First-principles data

Crystal, Space group, System, experimental value, Method, Remark, Result
Ta3Zn3N, Fd-3m, -, -, r2SCAN meta-GGA, -, "CIE 1976 lightness 74; CIELAB a* (+ red, − green) -1; CIELAB yellow-blue coordinate b* 1; C*ab 2"
Ba2SnO8H8, P21/c, -, -, r2SCAN meta-GGA, -, energy above the ground-state hull 0.0 meV/atom; cohesive energy 4.25 eV atom⁻¹; crystal density 4.20 g cm⁻³; spin-orbit-corrected formation energy per atom -1.684 eV atom⁻¹
mercury gallium aluminum sulfide HgGaAlS4, I-4, -, -, r2SCAN meta-GGA, -, in-plane (ab) electron effective mass 0.21 m₀; me*[001] 0.34 m₀
argutite (GeO2), -, -, -, "r²SCAN with independent particles and HSE06's gap, at 589 nm", -, refractive-index anisotropy Δn at 589 nm (when below the direct energy gap) 0.075; index of refraction at λ = 589 nm (if hν is below the direct bandgap) 1.94
intermetallic MoNi6Rh, Fmmm, -, -, r2SCAN meta-GGA, -, Mo-site Vzz -2.73 ×10²¹ V/m²; ηQ(Mo) 0.75; Mo quadrupolar coupling magnitude 1.45 MHz; Mo NQR frequency ν_NQR (highest line) 0.400 MHz; Rh-site Vzz 7.92 ×10²¹ V/m²; ηQ(Rh) 0.36
lutetium aluminum chloride LuAlCl6, C2, -, -, MACE-MPA-0+D3(BJ) (machine-learned potential), -, cell volume per atom 25.5 Å³/atom
tungsten nickel phosphide WNiP2, P63/mmc, -, -, r2SCAN meta-GGA, -, phonon cutoff energy 54 meV
Sr2Au7Zn12, P-6, -, -, r2SCAN meta-GGA, -, rigidity modulus 21.9 GPa; Young modulus 60.6 GPa; negative ratio of transverse to axial strain 0.38; crystal density 10.3 g cm⁻³; K 85.4 GPa; universal elastic anisotropy index 0.29
half-Heusler ZrNiSn, F-43m, -, -, r2SCAN meta-GGA, without LO-TO splitting, highest phonon wavenumber at q = 0 (without LO–TO splitting) 226 cm-1
SbAsTeSe2, R3m, hole carriers, -, r²SCAN + SOC, "The undoped crystal's own electrons and holes change the coefficient by 10 μV/K or more up to 10¹⁹ per cm³ at 600 K and up to 10²⁰ at 900 K, and the second set's often at heavier doping and lower temperature too. Those values hang on the gap, and on giving electrons and holes the same relaxation time. r2SCAN usually makes a gap too narrow. HSE06 gives these bands a gap of 0.32 eV", thermopower at 900 K for a doping level of 1e+19 cm⁻³ 131 μV/K; thermopower at 900 K for a doping level of 1e+20 cm⁻³ 269 μV/K; thermopower at 900 K for a doping level of 1e+21 cm⁻³ 116 μV/K
SiS2 (010), Pna21, 11.6 Å thick, -, DFT (PBEsol), -, CBM depth below vacuum 4.08 eV
Zr5Sb3Se, P63/mcm, -, -, r2SCAN meta-GGA, -, rigidity modulus 51 GPa; Young modulus 133 GPa
barium titanium sulfide Ba2TiS4, P21/m, "La_Ba, 2e site, x = 0.21, y = 0.25, z = 0.04, in the growth limit that most favours the defect", -, r²SCAN+rVV10 with HSE06 band edges, further charges may be stable, formation energy for EF in the middle of the band gap 0.02 eV
K4Ti2PO4F9, P21/c, -, -, r2SCAN meta-GGA, -, hole effective mass along the b axis 17 m₀; hole mass along the a-axis 42 m₀
BiFeO4, I41md, -, -, r²SCAN+U, -, average phonon frequency ⟨ω⟩ 338 cm-1; Debye temperature ΘD based on the mean phonon frequency ⟨ω⟩ 649 K; widest gap in the phonon density of states 37 cm-1; ZPE 62.9 meV/atom; isochoric specific heat capacity (298 K) 0.356 J/g·K
intermetallic LaCu2Sn, Pmmn, -, -, r2SCAN meta-GGA, -, ΔHf -0.41 eV atom⁻¹
SnNb4C2P, P-6m2, -, -, HISS, -, calculated bandgap 0.00 eV
ordered Sr0.5Ca1.5Ge, Pmc21, -, -, r2SCAN meta-GGA, -, average longitudinal optical (LO) phonon energy 21 meV
intermetallic Cu7Zn2Al2, Imm2, -, -, r2SCAN meta-GGA, -, avg. Bader charge (Cu) -0.45 e; avg. Bader charge (Zn) 0.05 e; avg. Bader charge (Al) 1.51 e
RbNa2Au3Bi2, R-3m, "neutral Rb vacancy, 32-atom cell", -, HSE06 hybrid DFT, -, calculated largest spacing between adjacent energy levels near the Fermi level 0.478 eV; calculated electronic gap between occupied and empty levels 0.000 eV
lithium indium oxide Li8InO6, R-3, -, -, r2SCAN meta-GGA, -, O quadrupolar coupling magnitude 3.48 MHz; O NQR frequency ν_NQR (highest line) 1.04 MHz
PtSnS, Pca21, at 600 K, -, r2SCAN meta-GGA, -, "phonon thermal conductivity along the a axis 6.1 W/(m K); κL,b 5.3 W/(m K); lattice thermal conductivity κl in the c direction 7.0 W/(m K)"
lanthanum ruthenium nitride La4RuN, C2/m, -, -, r²SCAN+rVV10, -, crystal density 6.38 g cm⁻³
MoRb2OBr5, I4mm, -, -, r²SCAN+U+rVV10, -, Mo quadrupolar coupling magnitude 1.93 MHz; Mo NQR frequency ν_NQR (highest line) 0.580 MHz; O-site Vzz -5.32 ×10²¹ V/m²; ηQ(O) 0.00; O quadrupolar coupling magnitude 3.29 MHz; O NQR frequency ν_NQR (highest line) 0.988 MHz
intermetallic Y3PdSn3, C2/m, -, -, r2SCAN meta-GGA, -, mean E_vac for a set of vacancies 1.66 eV
zinc oxide ZnO, Pnma, -, "ZnO (P63mc): volume = 11.90 Å³/atom (293 K, diffraction)", r2SCAN meta-GGA, -, cell volume per atom 12.1 Å³/atom
gadolinium tungsten oxide Gd2WO6, P2/c, 600 K, -, r2SCAN meta-GGA, -, ω at 50% κph accumulation (100 nm grains) 58 cm-1; ω at 90% κph accumulation (100 nm grains) 244 cm-1
Ca2Mg4Se3S3, P2/c, 2 + 2 superlattice, -, HSE06 hybrid DFT, -, hole effective mass mh* harmonically averaged over directions 0.481 m₀
quadruple perovskite Mn4Cu3CaO12, Im-3, 600 K, -, r²SCAN+U, -, isotopically pure κph 7.9 W/(m K); constant-volume volumetric heat capacity ρc_v 4.10 MJ/(m³ K); anharmonic phonon linewidth as a percentage of phonon frequency (weighted by heat capacity) 2.5; 100 × F_cubic/F_harmonic at classical thermal displacements 21
Sb2TeS2, R3m, electrons, -, r²SCAN + SOC, "The undoped crystal's own electrons and holes change the coefficient by 10 μV/K or more up to 10¹⁸ per cm³ at 600 K and up to 10¹⁹ at 900 K, and the second set's often at heavier doping and lower temperature too. Those values, of which some even have their sign reversed, hang on the gap, and on giving electrons and holes the same relaxation time. r2SCAN usually makes a gap too narrow. HSE06 gives these bands a gap of 0.70 eV", thermopower at 300 K for a doping level of 1e+18 cm⁻³ -418 μV/K; thermopower at 300 K for a doping level of 1e+19 cm⁻³ -223 μV/K; thermopower at 300 K for a doping level of 1e+20 cm⁻³ -73 μV/K; thermopower at 300 K for a doping level of 1e+21 cm⁻³ -41 μV/K
tin tantalum niobium oxide SnTaNbO6, Cm, conduction electrons, -, r²SCAN + SOC, -, thermopower at 600 K for a doping level of 1e+18 cm⁻³ -657 μV/K; thermopower at 600 K for a doping level of 1e+19 cm⁻³ -460 μV/K; thermopower at 600 K for a doping level of 1e+20 cm⁻³ -266 μV/K; thermopower at 600 K for a doping level of 1e+21 cm⁻³ -105 μV/K
Al2BAs3, I-4m2, "(100) surface, 9.4 Å film", -, MACE-MPA-0 (machine-learned potential), -, E_surf 0.51 J/m²